{"formula": "Rh4Hf3Si4", "sg": "#71", "xc": "r²SCAN", "DOS at E_F [per eV per atom]": 0.45}
{"formula": "AgSn2Sb", "sg": "R-3m", "xc": "r²SCAN+rVV10", "bulk elastic modulus [GPa]": 61}
{"formula": "Ir2LaB2N", "sg": "#139", "xc": "GGA-PBEsol", "wavenumber of the lowest-lying optical phonon at the Brillouin zone centre (negative if imaginary) [cm^-1]": 105.1}
{"formula": "RuOF2", "sg": "#71", "xc": "r²SCAN+rVV10", "E_hull [meV/atom]": 32, "crystal binding energy relative to isolated atoms [eV atom⁻¹]": 4.48, "density ρ [g/cm³]": 5.40}
{"formula": "zinc metavanadate", "sg": "#5", "case": "under biaxial strain of +1.5% in the (100) plane", "xc": "GGA-PBEsol", "elastic strain energy [meV/atom]": 2.686, "average in-plane stress (σ_xx + σ_yy)/2 (tensile > 0) [GPa]": 2.090}
{"formula": "Ni2CuAl", "sg": "I4/mmm", "xc": "GGA-PBEsol", "polycrystalline P-wave velocity [km/s]": 6.184, "v_t (polycrystal) [km/s]": 3.227, "Debye temperature (elastic) [K]": 480.5}
{"formula": "RaSr2Hg6As6", "sg": "P-31m", "xc": "PET-MAD-S 1.6 (machine-learned potential)", "cell volume per atom [Å³/atom]": 28}
{"formula": "aluminum nitride", "case": "germanium-germanium pair (Ge_Al–Ge_Al)", "xc": "PBE0", "binding energy of the complex (energy cost of separating the pair) for Ge_Al^{+} + Ge_Al^{+} → (Ge_Al–Ge_Al)^{2+} [eV]": -0.57, "binding energy of the complex (energy cost of separating the pair) for Ge_Al^{-} + Ge_Al^{+} → (Ge_Al–Ge_Al)^{0} [eV]": 0.71}
{"formula": "GaZnAgS3", "sg": "#1", "xc": "PET-OMAD-S (machine-learned potential)", "cell volume per atom [Å³/atom]": 20}
{"formula": "TaN (11-20) (P-6m2) deposited on ScAl3N4 (010) (Cm) [wurtzite (11-20)]", "xc": "r²SCAN+rVV10", "shortest nearest-neighbor distance across the interface [Å]": 1.94, "interface dipole (ID) [eV]": 1.46}
{"formula": "Cu2Rh2La3Ge4", "sg": "#71", "xc": "r²SCAN", "average partial charge on lanthanum by Bader partitioning [e]": 1.53, "average partial charge on rhodium by Bader partitioning [e]": -0.66, "average partial charge on copper by Bader partitioning [e]": -0.50, "average partial charge on germanium by Bader partitioning [e]": -0.57}
{"formula": "In2ZrY", "sg": "#47", "xc": "r²SCAN", "⟨μ_spin(Y)⟩ including induced moments [μB]": 0.48, "⟨μ_spin(Zr)⟩ including induced moments [μB]": 0.42}
{"formula": "ZrNi2", "sg": "Fd-3m", "xc": "r²SCAN", "remark": "has imaginary modes", "softest phonon mode frequency (negative if unstable) [cm^-1]": -46, "maximum phonon frequency [cm^-1]": 333}
{"formula": "full-Heusler Ga2IrLi", "xc": "MS2", "cell volume per atom [Å³/atom]": 14, "experiment": "volume 13.53 Å³/atom (diffraction)"}
{"formula": "Pb3Si5Ge8", "sg": "#160", "xc": "r²SCAN", "ΔE_f [eV atom⁻¹]": 0.2}
{"formula": "Fe4HfGe6", "sg": "#121", "xc": "r²SCAN", "bulk elastic modulus [GPa]": 124}